Q: What does r2SCAN give for RbVO<sub>2</sub>(SO<sub>4</sub>) in P2<sub>1</sub>2<sub>1</sub>2<sub>1</sub>, no. 19?
A: The high-frequency dielectric constant ε<sub>∞</sub> is 3.11, the ionic contribution to the dielectric constant is 6.10, the optical index n is 1.76, the Δn is 0.176, the sub-gap reflectivity R is 0.076 and the electronic polarizability is 13.3 Å³ per formula unit.

Q: What does r2SCANh give for TiTaO<sub>3</sub>N in P2<sub>1</sub>, no. 4?
A: The high-frequency dielectric constant ε<sub>∞</sub> is 6.96, the wavenumber of the lowest optical phonon at the Γ point is 140 cm^-1 and the maximum phonon frequency ω<sub>max</sub> at Γ (with NAC) is 868 cm^-1.

Task: estimate the HSE06 result for CuAl<sub>3</sub>P<sub>2</sub>Se<sub>2</sub> in P-4m2, no. 115.
Answer: high-frequency dielectric constant ε<sub>∞</sub> 6.74, optical index n 2.60, Δn 0.030, sub-gap reflectivity R 0.197 and electronic polarizability 26.4 Å³ per formula unit

Task: estimate the r2SCAN result for RbYO<sub>2</sub> in R-3m, no. 166.
Answer: high-frequency dielectric constant ε<sub>∞</sub> 3.44, ionic contribution to the dielectric constant 10.6, optical index n 1.86, Δn 0.097, sub-gap reflectivity R 0.090 and electronic polarizability 7.32 Å³ per formula unit

Task: estimate the HSE06 result for CaY<sub>2</sub>S<sub>4</sub> in Pnma, no. 62.
Answer: high-frequency dielectric constant ε<sub>∞</sub> 5.28, optical index n 2.30, Δn 0.091, sub-gap reflectivity R 0.155 and electronic polarizability 23.3 Å³ per formula unit

Task: estimate the r2SCAN result for trirutile MgTa<sub>2</sub>O<sub>6</sub>.
Answer: high-frequency dielectric constant ε<sub>∞</sub> 4.69, ionic contribution to the dielectric constant 26.7, optical index n 2.16, Δn 0.098, sub-gap reflectivity R 0.135 and electronic polarizability 13.5 Å³ per formula unit
In the lab, it shows a refractive index of 2.18 (along c, direct focusing in a polarizing microscope).

Task: estimate the r2SCAN result for Na<sub>4</sub>SnO<sub>4</sub> in P-1, no. 2.
Answer: high-frequency dielectric constant ε<sub>∞</sub> 2.79, ionic contribution to the dielectric constant 3.79, optical index n 1.67, Δn 0.029, sub-gap reflectivity R 0.063 and electronic polarizability 11.9 Å³ per formula unit

Task: estimate the r2SCAN result for β-Ca<sub>2</sub>SiO<sub>4</sub> in P2<sub>1</sub>/c, no. 14.
Answer: high-frequency dielectric constant ε<sub>∞</sub> 3.10, ionic contribution to the dielectric constant 8.93, optical index n 1.76, Δn 0.027, sub-gap reflectivity R 0.076 and electronic polarizability 8.43 Å³ per formula unit
When it is measured, the refractive index is 1.715 (β (larnite), at 589 nm) and the size of the birefringence is 0.016 (β).